Task: estimate the DFT (r2SCAN) result for MnCo3 (P-6m2).
Answer: magnetisation μ0M 2.23 T and spin polarization at the Fermi level -64 %
When Co0.75Mn0.25 (alloy, Fm-3m) is measured, the saturation moment per atom is 0.5 μB (magnetisation).

Q: What does DD-RSH-CAM give for SrMg2TeO6 (R-3) (P = 2.5 GPa)?
A: The calculated E_gap is 7.12 eV.

Q: What does r2SCAN with HSE06 band edges give for a Sc-on-Bi antisite (Sc_Bi) in Sr2BiScO6 (P21/c) (growth conditions most conducive to defect formation)?
A: The formation energy (EF = Eg/2) is 1.03 eV.

Task: estimate the vdW-DF3-opt2 result for CsRb3Ba4As2Sb2 (I4mm) (remark: doubtful: it includes the strain energy of another functional's geometry).
Answer: E_mix (ref. Cs2Ba2AsSb and Rb2Ba2AsSb, both P4mm) 0.605 meV atom⁻¹

Q: What does HSE06+D3(BJ) give for Bi2OS2 (P4/nmm)?
A: The B0 is 78 GPa.

Task: estimate the r2SCAN+rVV10 result for amorphous Si–Al–Y–O–N (19.8 at.% Si, 8.8 at.% Al, 8.1 at.% Y, 60.2 at.% O and 3.2 at.% N) (remark: a learned potential made the glass; this method failed its lab check; its conductivities tend to be low).
Answer: κAF at 300 K 0.829 W/m·K and thermal diffusivity a (T = 300 K) 0.414 mm²/s

Task: estimate the r2SCAN+rVV10 result for RbGaPaCl6 (P-31c).
Answer: net spin moment 0.11 Bohr magnetons per atom

Task: estimate the DFT (r2SCAN) result for Na4In3GaO8 (R-3m).
Answer: Ga–O nearest-neighbor distance 2.07 Å, In–O nearest-neighbor distance 2.18 Å and Na–O nearest-neighbor distance 2.39 Å